We ran GAM on orthorhombic Zr2HfC2 (No. 71) and found that its volume is 15.2 Å³ per atom.
When orthorhombic CrHf2N3 (No. 71) (+1.5% biaxial strain in the (001) plane) is calculated with r²SCAN, the volume is 11.1 Å³ per atom.
We ran r²SCAN on Heusler GaTiFe2 and found that its volume is 13.2 Å³ per atom. Experiment gives it a volume of 12.54 Å³/atom (diffraction).
When orthorhombic InCoMg (No. 47) is calculated with r²SCAN, the volume is 19.1 Å³ per atom.
We ran GGA-PBEsol on tetragonal PdLu2BaO5 (No. 127) and found that its volume is 13.2 Å³ per atom.
When K2CdBe2S4 (C2/m) is calculated with r²SCAN, the volume is 20.9 Å³ per atom.
When Hg4As2O7 (Pnma) is calculated with r²SCAN, the volume is 17.4 Å³ per atom. In the lab, it shows a volume of 16.95 Å³/atom (diffraction).
When a random alloy of BAs0.923N0.077 (F-43m) is calculated with r²SCAN, the volume is 13.1 Å³ per atom.
We ran r2SCAN+rVV10 on monoclinic C8H22Br2Si3 (No. 15) and found that its volume is 10.7 Å³ per atom.
When rhombohedral Mn5Te6 (No. 148) is calculated with LDA, the volume is 21.7 Å³ per atom.
We ran r2SCAN+rVV10 on Al3AsSb2 (I-4m2) (-3% uniaxial strain along [001]) and found that its volume is 26.7 Å³ per atom.
We ran r²SCAN on monoclinic BaLi2P2O7 (No. 15) and found that its volume is 12.4 Å³ per atom. As measured, it has a volume of 12.82 Å³/atom (293 K, diffraction).
When tetragonal stannous oxide (No. 87) is calculated with r2SCAN+rVV10, the volume is 21.4 Å³ per atom. In the lab, SnO (P4/nmm) shows a volume of 17.48 Å³/atom (diffraction).
When tetragonal gallium orthophosphate (No. 82) is calculated with SevenNet-l3i5+D3(BJ) (machine-learned potential), the volume is 14.7 Å³ per atom. Experiment gives GaPO4 (P3121) a volume of 12.60 Å³/atom (173 K, diffraction).
We ran r²SCAN on hexagonal molybdenum monoarsenide (No. 187) and found that its volume is 16.1 Å³ per atom.
When monoclinic PdCuTeO6 (No. 15) is calculated with r2SCAN+U, the volume is 11.1 Å³ per atom.
When triclinic W3FeCeO12 (No. 2) is calculated with r2SCAN+U, the volume is 13.4 Å³ per atom. When it is measured, the volume is 13.14 Å³/atom (diffraction).
When monoclinic calcium tellurite (No. 14) is calculated with r²SCAN, the volume is 17.1 Å³ per atom. When it is measured, the volume is 16.89 Å³/atom (diffraction).
We ran r²SCAN on orthorhombic Au3PdCa4 (No. 25) and found that its volume is 24.8 Å³ per atom.
When tetragonal Au5Cu4Mg (No. 123) is calculated with r²SCAN, the volume is 15.1 Å³ per atom.
We ran r2SCAN+U+rVV10 on monoclinic TiBiO3 (No. 9) and found that its volume is 13.5 Å³ per atom.
When monoclinic ZrYF7 (No. 4) is calculated with r²SCAN, the volume is 15.5 Å³ per atom.
We ran PET-MAD-S 1.6 (machine-learned potential) on ilmenite-type zinc metasilicate (No. 148) and found that its volume is 8.9 Å³ per atom. When ZnSiO3 (C2/c) is measured, the volume is 11.05 Å³/atom (diffraction).
We ran GGA-PBEsol on orthorhombic CoMnB2 (No. 26) (at 8 GPa) and found that its volume is 7.6 Å³ per atom.